| compound | space group | case | method | remark | result | observed |
|---|---|---|---|---|---|---|
| zinc-blende ZnTe | - | - | HSE06@PBE | - | theoretical electronic band gap 2.21 eV | band gap = 2.3 eV (bulk) |
| ScAg2 | I4/mmm | - | r2SCAN | - | phonon resistivity ρ_ph perpendicular to c at T = 300 K 8.846 μΩ cm; c-axis electron-phonon resistivity at 300 K 9.621 μΩ cm; electron-phonon coupling constant λ 0.142; electronic MFP λ_e (T = 300 K) 19.32 nm | - |
| hexagonal BN (boron nitride) | No. 187 | sheet, 3-layer slab | PET-OMat-S (machine-learned potential) | doubtful: it includes the strain energy of another functional's geometry | energy of cleavage -0.07 J m-2 | - |
| CrB-type scandium monosilicide | - | - | r2SCAN, from the optical spectrum | - | intraband plasma frequency 4.00 eV | - |
| antifluorite K2PtCl6 | Fm-3m | - | PBEsol | without LO-TO splitting | maximum zone-center phonon frequency (no LO-TO splitting) 345 cm⁻¹ | highest zone-centre phonon = 346 cm⁻¹ (cubic, powder, Raman and INS) |
| cubic Li (lithium metal) | No. 229 | - | PBEsol | - | elastic stiffness coefficient c44 10.71 GPa; isotropic Poisson ratio (VRH) 0.360 | C44 = 9.6 GPa (single crystal), Poisson's ratio = 0.346 (Voigt-Reuss-Hill average of measured elastic constants) |
| Co3Zn2 | P41212 | - | r2SCAN | - | crystallographic density D_x 8.52 g cm⁻³; cohesive energy per atom 3.42 eV/atom; DOS(E_F) 0.44 per eV per atom | - |
| NiFe2TcO6 | R3 | - | r2SCAN+U | - | magnetic moment per atom 0.10 μB per atom | - |
| trigonal CaMg2PBi | No. 156 | +3.6% (11-20) biaxial strain | PBE | doubtful: the gap is so narrow that the bands may be inverted | m_e* 0.11 mₑ | - |
| monoclinic RbSrPd4Tl2 | No. 15 | - | r2SCAN | - | V/N 26.5 Å3/atom | - |
| monoclinic Na2BeH4 | No. 11 | - | r2SCAN | - | E_f -0.30 eV/atom | - |
| tetragonal ScPt3Ge | No. 99 | - | r2SCAN | - | crystallographic density D_x 12.87 g cm⁻³; energy relative to competing phases 74 meV per atom; cohesive energy per atom 5.87 eV/atom; DOS(E_F) 0.36 per eV per atom | - |
| Sc5S4 | P-3m1 | - | PBEsol | - | crystallographic density D_x 3.60 g cm⁻³; DOS(E_F) 0.72 per eV per atom | - |
| Ba2Pt | R-3m | - | derived from the RPA on formation and cohesion (on PBEsol's orbitals) | - | compound E_f per Ba atom (RPA) -0.93 eV | - |
| rhombohedral ZrTiN2 | No. 166 | - | PET-OMat-S (machine-learned potential) | - | ΔE relative to C2/m -0.04 meV per atom | - |
| tetragonal Ca2ZnGe2 | No. 127 | - | r2SCAN | - | V/N 22.4 Å3/atom | - |
| 15R-silicon carbide | No. 160 | - | HSEsol | - | theoretical minimum direct band gap 4.250 eV | SiC (3C, F-43m): smallest direct gap = 5.8 eV (X5v-X1c critical point transition, assigned with band calculation, reflectivity) |
| orthorhombic Ru2CuAl | No. 25 | - | PBEsol | - | resistivity ρ at 300 K 28.1 μΩ cm | - |
| monoclinic K4CO4 | No. 15 | - | HSE06 | - | theoretical lowest direct bandgap 4.35 eV | - |
| rhombohedral CaCAs2 | No. 166 | - | SevenNet-l3i5 (machine-learned potential) | doubtful: it relaxed to a cell whose proportions differ from the given one's by over 8% | frequency of the lowest Γ-point optical mode (negative values denote imaginary frequencies) 44.22 cm⁻¹ | - |
| nitratine (NaNO3) | R-3c | - | MACE-MPA-0 (machine-learned potential) | - | E_f -1.12 eV/atom | formation enthalpy = -467.9 kJ/mol (298 K) |
| tetragonal HgBeTe2 | No. 122 | - | r2SCAN | without LO-TO splitting | maximum zone-center phonon frequency (no LO-TO splitting) 446 cm⁻¹ | - |
| CsYW2O8 | P-3m1 | - | HSE06 | - | V/N 22.2 Å3/atom | - |
| RbCu2Br3 | Cmcm | - | HSE06 | - | theoretical electronic band gap 3.36 eV | - |
| tetragonal ZrPd2Si2 | No. 139 | - | PBEsol | - | DOS within ~0.2 eV of E_F 0.534 states/eV per atom; G_H 61.43 GPa; isotropic Young's modulus in the Voigt–Reuss–Hill (VRH) scheme 165.2 GPa; elastic stiffness coefficient c11 223.4 GPa; elastic stiffness coefficient c12 136.6 GPa; elastic stiffness coefficient c13 150.5 GPa | - |
| tetragonal SrBiO2Br | No. 123 | - | r2SCAN+rVV10 | - | V/N 20.6 Å3/atom | SrBiO2Br (Cmcm): volume = 20.88 Å³/atom (diffraction) |
| monoclinic Na2Zn3SiAs4 | No. 6 | - | r2SCAN | - | E_f -0.40 eV/atom | - |
| rhombohedral Ti7C | No. 160 | - | r2SCAN | - | theoretical electronic band gap 0.00 eV | - |
| orthorhombic VNiP | No. 62 | - | a learned potential, quasi-harmonic to first order, on a structure that the potential relaxed and DFT didn't | - | coefficient of linear thermal expansion parallel to c at 300 K (machine learning force field) 9.6 ×10⁻⁶ K⁻¹ | - |
| LuSbF6 | Cm | - | PBE0 | - | V/N 13.0 Å3/atom | - |
| tetragonal MgZnO2 | No. 123 | +1.5% [110] uniaxial strain | PBEsol | - | static k value 17.1 | - |
| rhombohedral NiCrF6 | No. 148 | - | r2SCAN | - | V/N 11.4 Å3/atom | - |